r2SCAN+rVV10 predicts that Sr(OH)I·4H$_{2}$O [P-1, No. 2] has a hole DOS mass m$_{dh}$ of 6.7 mₑ, a N$_{v}$ at 300 K of 4.4e+20 cm^-3 and a VB1–VB2 splitting of 0.39 eV.
r²SCAN predicts that CsPO3 [Pnma] (remark: has imaginary modes) has a frequency of the most unstable phonon mode of -42 cm⁻¹, a phonon cut-off frequency ν$_{max}$ of 1308 cm⁻¹ and a highest LO phonon frequency at Γ of 1308 cm⁻¹.
r2SCAN+rVV10 gives cubic AuZn (100) covered by tetragonal BaNb$_{4}$O$_{6}$ (001) an interface separation energy of 1.21 J m-2, a minimum interfacial distance of 2.12 Å and a contact potential across the interface of -1.17 eV.
PBE0 gives BeCuInSe$_{3}$ [Cm, No. 8] a theoretical minimum direct band gap of 2.068 eV.
HSE06 gives LaYGeSe [R3m, No. 160] a theoretical energy gap of 0.00 eV.
r2SCAN+rVV10 predicts that Sr$_{2}$Ca$_{2}$Bi$_{2}$O [I4/mmm, No. 139] has an electron effective mass of 0.22 mₑ.
HSE06+SOC predicts that electrons as charge carriers in PbSb$_{2}$Te$_{4}$ [R-3m, No. 166] has a maximum power factor per unit relaxation time (PF/τ) at 300 K of 13 ×10¹⁰ W/(m K² s), a maximum power factor per unit relaxation time (PF/τ) at 600 K of 46 ×10¹⁰ W/(m K² s) and a maximum power factor per unit relaxation time (PF/τ) at 900 K of 80 ×10¹⁰ W/(m K² s).
r²SCAN gives La$_{5}$GdN$_{6}$ [P1, No. 1] a Bader volume averaged over La sites of 20.0 Å^3, a Bader volume averaged over Gd sites of 16.4 Å^3 and a Bader volume averaged over N sites of 17.0 Å^3.
r2SCAN+U predicts that KMoO(P$_{2}$O$_{7}$) [P2$_{1}$/c, No. 14] has a volume per atom of 14.4 A^3/atom. As measured, it has a volume of 14.26 Å³/atom (diffraction).
HSE06 predicts that CdZn$_{2}$In$_{2}$O$_{6}$ [R3m, No. 160] (external pressure of 5 GPa) has a theoretical minimum direct band gap of 2.129 eV.
r²SCAN predicts that MoPt2-type WPt$_{2}$ (300 K) has a frequency at which the normalised accumulated lattice thermal conductivity reaches 50% of 105 cm⁻¹ and a frequency at which the normalised accumulated lattice thermal conductivity reaches 90% of 140 cm⁻¹.
r²SCAN gives Y3Al5S12 [Ia-3d] (at 600 K) a frequency at which the normalised accumulated lattice thermal conductivity reaches 50% of 41 cm⁻¹ and a frequency at which the normalised accumulated lattice thermal conductivity reaches 90% of 164 cm⁻¹.
r2SCAN+rVV10 predicts that C$_{7}$H$_{4}$AgNO$_{5}$ [P2$_{1}$/c, No. 14] has a principal EFG component V$_{zz}$ at the Ag site of -12.1 ×10²¹ V/m², a silver electric field gradient (EFG) asymmetry parameter of 0.62, a principal EFG component V$_{zz}$ at the N site of -2.28 ×10²¹ V/m², a nitrogen electric field gradient (EFG) asymmetry parameter of 0.01, an unsigned quadrupole coupling constant (QCC) of N of 1.13 MHz and a highest-frequency N NQR line of 0.850 MHz.
r²SCAN gives Ag$_{5}$Ga$_{2}$Sn$_{2}$ [P-1, No. 2] a lightness in the CIE L*a*b* color space of 88, an a* of 0.00, a CIELAB b* of 1 and a CIELAB chroma C* of 1.
r²SCAN gives the (10-11) surface plane of EuCuP [P6$_{3}$/mmc, No. 194] (outermost layer half a plane of Eu, subsurface Cu) an isotropic part of the surface stress tensor (positive for tension) of -0.1 N/m.
r2SCAN+U gives SrMnF$_{4}$ [I4$_{1}$/a, No. 88] a maximum local spin magnetic moment μ$_{spin}$ within a sphere of 4.17 Bohr magnetons.